Task: estimate the DFT (r2SCAN) result for tetragonal Sn2Ni7SiP2 (space group No. 139).
Answer: E_above_hull 93 meV/atom, cohesive energy 4.56 eV per atom, Fermi-level density of states 0.30 per eV per atom, bare linear specific-heat coefficient γb 8.4 mJ/(mol K²), D_calc 7.19 g cm⁻³ and formation energy with SOC -0.344 eV per atom

Q: What does DFT (r2SCAN) give for monoclinic Pd3RhZr4 (space group No. 6)?
A: The E_above_hull is 1 meV/atom, the cohesive energy is 5.79 eV per atom, the Fermi-level density of states is 0.69 per eV per atom, the bare linear specific-heat coefficient γb is 13.12 mJ/(mol K²) and the D_calc is 8.70 g cm⁻³.

Task: estimate the r2SCAN+rVV10 result for monoclinic CuSbSe2 (space group No. 6).
Answer: E_above_hull 90 meV/atom, cohesive energy 3.24 eV per atom, Fermi-level density of states 0.03 per eV per atom, bare linear specific-heat coefficient γb 0.24 mJ/(mol K²), D_calc 5.69 g cm⁻³ and formation energy with SOC -0.153 eV per atom
As measured, CuSbSe2 (Pnma) has a formation enthalpy of -98.49 kJ/mol (powder, 298 K, EMF).

Q: What does r2SCAN+rVV10 give for monoclinic Y6Sb3PSe2 (space group No. 12)?
A: The E_above_hull is 35 meV/atom, the cohesive energy is 5.33 eV per atom, the Fermi-level density of states is 0.30 per eV per atom, the bare linear specific-heat coefficient γb is 8.6 mJ/(mol K²), the D_calc is 5.71 g cm⁻³ and the formation energy with SOC is -1.711 eV per atom.

Task: estimate the DFT (r2SCAN) result for orthorhombic Y4SiCSb (space group No. 63).
Answer: E_above_hull 45 meV/atom, cohesive energy 5.29 eV per atom, Fermi-level density of states 0.55 per eV per atom, bare linear specific-heat coefficient γb 9.03 mJ/(mol K²), D_calc 4.98 g cm⁻³ and formation energy with SOC -0.816 eV per atom

Task: estimate the r2SCAN+rVV10 result for PbSe (space group Pm-3m).
Answer: E_above_hull 238 meV/atom, cohesive energy 3.33 eV per atom, Fermi-level density of states 0.31 per eV per atom, bare linear specific-heat coefficient γb 1.46 mJ/(mol K²), D_calc 9.09 g cm⁻³ and formation energy with SOC -0.338 eV per atom
Experiment gives PbSe (Fm-3m) a cohesive energy of 523 kJ/mol (heats of formation) and a formation enthalpy of -102.9 kJ/mol (298 K). Experiment gives PbSe (clausthalite, cubic, Fm-3m) a density of 8.1 g/cm³ (single crystal).

Task: estimate the r2SCAN+rVV10 result for rhombohedral Y3La5Sb8 (space group No. 166).
Answer: E_above_hull 12 meV/atom, cohesive energy 5.00 eV per atom, Fermi-level density of states 0.09 per eV per atom, bare linear specific-heat coefficient γb 3.5 mJ/(mol K²), D_calc 6.12 g cm⁻³ and formation energy with SOC -1.469 eV per atom

Q: What does DFT (r2SCAN) give for tetragonal Zn2ZrMg (space group No. 123)?
A: The E_above_hull is 62 meV/atom, the cohesive energy is 2.80 eV per atom, the Fermi-level density of states is 0.50 per eV per atom, the bare linear specific-heat coefficient γb is 4.68 mJ/(mol K²) and the D_calc is 5.78 g cm⁻³.

Q: What does r2SCAN+rVV10 give for orthorhombic BiLa4NTe (space group No. 63)?
A: The E_above_hull is 85 meV/atom, the cohesive energy is 5.14 eV per atom, the Fermi-level density of states is 0.60 per eV per atom, the bare linear specific-heat coefficient γb is 9.94 mJ/(mol K²), the D_calc is 7.31 g cm⁻³ and the formation energy with SOC is -1.308 eV per atom.

Task: estimate the DFT (r2SCAN) result for monoclinic Ga5Fe2Zr4 (space group No. 10).
Answer: E_above_hull 175 meV/atom, cohesive energy 4.61 eV per atom, Fermi-level density of states 0.47 per eV per atom, bare linear specific-heat coefficient γb 12.2 mJ/(mol K²) and D_calc 7.08 g cm⁻³

Q: What does DFT (r2SCAN) give for tetragonal Ga7PtCa2 (space group No. 115)?
A: The E_above_hull is 39 meV/atom, the cohesive energy is 3.52 eV per atom, the Fermi-level density of states is 0.29 per eV per atom, the bare linear specific-heat coefficient γb is 6.8 mJ/(mol K²), the D_calc is 6.59 g cm⁻³ and the formation energy with SOC is -0.542 eV per atom.

Task: estimate the DFT (r2SCAN) result for monoclinic Mn4CoO8 (space group No. 12).
Answer: E_above_hull 76 meV/atom, cohesive energy 4.97 eV per atom, Fermi-level density of states 0.09 per eV per atom, bare linear specific-heat coefficient γb 2.7 mJ/(mol K²) and D_calc 4.80 g cm⁻³

Q: What does r2SCAN+rVV10 give for tetragonal Ag5TeSe2 (space group No. 139)?
A: The E_above_hull is 80 meV/atom, the cohesive energy is 3.00 eV per atom, the Fermi-level density of states is 0.51 per eV per atom, the bare linear specific-heat coefficient γb is 9.68 mJ/(mol K²), the D_calc is 8.30 g cm⁻³ and the formation energy with SOC is -0.027 eV per atom.

Task: estimate the DFT (r2SCAN) result for hexagonal AlNbTiC (space group No. 187).
Answer: E_above_hull 0.0 meV/atom, cohesive energy 6.30 eV per atom, Fermi-level density of states 0.32 per eV per atom, bare linear specific-heat coefficient γb 3.04 mJ/(mol K²) and D_calc 5.27 g cm⁻³

Q: What does DFT (r2SCAN) give for monoclinic Sc6CS3 (space group No. 14)?
A: The E_above_hull is 123 meV/atom, the cohesive energy is 5.44 eV per atom, the Fermi-level density of states is 0.69 per eV per atom, the bare linear specific-heat coefficient γb is 16.2 mJ/(mol K²) and the D_calc is 3.54 g cm⁻³.

Task: estimate the DFT (r2SCAN) result for Zr3CdH (space group Pm-3m).
Answer: E_above_hull 8 meV/atom, cohesive energy 4.36 eV per atom, Fermi-level density of states 0.40 per eV per atom, bare linear specific-heat coefficient γb 4.70 mJ/(mol K²) and D_calc 7.19 g cm⁻³